Simulation summary

When CaPbF$_6$ (calcium hexafluoroplumbate) in Fm$\bar{3}$m, cubic is calculated with GW (G0W0 from PBE), the calculated VBM–CBM gap is 7.0 eV.
We ran DFT-PBEsol on AuCu$_2$In in P$\bar{3}$m1, trigonal (remark: without LO-TO splitting) and found that its maximum zone-center phonon frequency (no LO-TO splitting) is 216 cm⁻¹.
We ran r2SCAN+rVV10 on AsP$_2$SbSe$_6$ in P1, triclinic and found that its calculated monolayer E$_g$,dir − E$_g$ is 0.19 eV, its depth of the highest occupied state below the vacuum level in an isolated layer is 5.64 eV, its ΔE$_{vac}$ across an isolated layer is 0.17 eV, its calculated band gap increase from bulk to freestanding monolayer is 1.19 eV and its isolated-layer net areal moment density m/A is 0 μB per nm².
We ran DFT (r2SCAN) on LiNbTe$_2$ in P6$_3$/mmc, hexagonal and found that its high-frequency dielectric constant is 15.14, its minimum optical phonon frequency at q = 0 is 35 cm⁻¹ and its top of the phonon spectrum at Γ with the LO–TO correction applied is 333 cm⁻¹.
We ran r2SCAN linear response on BiFe$_3$O$_6$ in R3, rhombohedral and found that its spin-wave stiffness D from linear response is 551 meV Å².
We ran DFT (r2SCAN) on Bi2Al2Cr2O9 in Pbam and found that its density is 6.34 g cm⁻³, its energy relative to competing phases is -5 meV per atom and its atomization energy per atom is 5.31 eV per atom.
We ran SevenNet-l3i5 (machine-learned potential) on AsNiSe in P2$_1$3, cubic (at 4 GPa) and found that its average volume per atom is 16 Å³ per atom. Experiment gives AsNiSe (P213) at ambient pressure a volume of 16.66 Å³/atom (diffraction).
When Rb2MgBr2Cl2 in I4/mmm is calculated with the RPA on the volume (on PBEsol's orbitals), the equilibrium volume V$_0$ within the random phase approximation (RPA) is 29.87 Å³ per atom.
When a free-standing 2D crystal of ordered NbS$_{1.5}$Te$_{0.5}$ in Pmn2$_1$, orthorhombic (N = 2 layers) is calculated with PBE+D3(BJ), the cleaving energy is 0.6 J/m^2.
When a S$_\text{Sn}^{0}$ center in a sheet of SnS$_2$ (tin disulfide) (36 atoms/cell) is calculated with hybrid DFT (HSE06), the CBM depth below vacuum is 4.9 eV.
When Ta$_2$Ti in Cmcm, orthorhombic is calculated with DFT (LDA), the N(E) within ~0.2 eV of E$_F$ is 1.681 states/eV per atom.
When OsReSiTa in F$\bar{4}$3m, cubic is calculated with DFT (r2SCAN), the density is 16.73 g cm⁻³, the energy relative to competing phases is 107 meV per atom, the atomization energy per atom is 7.43 eV per atom and the DOS at the Fermi level is 0.08 per eV per atom.